Computed values

In experiments on Mg2GeO4 (Fd-3m), the highest zone-centre phonon is 777 cm⁻¹ (powder, Raman). DFT-r2SCAN gives magnesium orthogermanate (Mg<sub>2</sub>GeO<sub>4</sub>) [Fddd] (remark: has imaginary modes; without LO-TO splitting) a highest-frequency Γ mode without LO–TO splitting of 801 1/cm.

DFT-HSE06 gives Zr4SnPN2 [P-6m2] (remark: without LO-TO splitting) a highest-frequency Γ mode without LO–TO splitting of 503 1/cm.

DFT-r2SCAN gives KAsF4 [C2] (+1.5% biaxial strain in the (001) plane, other dimensions held) (remark: without LO-TO splitting) a highest-frequency Γ mode without LO–TO splitting of 620 1/cm.

PET-OMat-S (machine-learned potential) predicts that Co<sub>4</sub>CuAl<sub>5</sub> [P4/mmm] (remark: without LO-TO splitting) has a highest-frequency Γ mode without LO–TO splitting of 389 1/cm.

vdW-DF-C09 gives TiCuZnAl [Pmmm] (remark: without LO-TO splitting) a highest-frequency Γ mode without LO–TO splitting of 372 1/cm.

PET-OMat-S (machine-learned potential) predicts that CdHg4Zn3Te8 [P3m1] (remark: without LO-TO splitting) has a highest-frequency Γ mode without LO–TO splitting of 173 1/cm.

PET-OMat-S (machine-learned potential) predicts that Zn<sub>2</sub>SiSe<sub>4</sub> [Fd-3m] (remark: without LO-TO splitting) has a highest-frequency Γ mode without LO–TO splitting of 325 1/cm.

PET-MAD-S 1.6 (machine-learned potential) gives Na2LiRhH6 [P-3m1] (-0.8% biaxial strain in the (0001) plane) (remark: without LO-TO splitting) a highest-frequency Γ mode without LO–TO splitting of 1903 1/cm.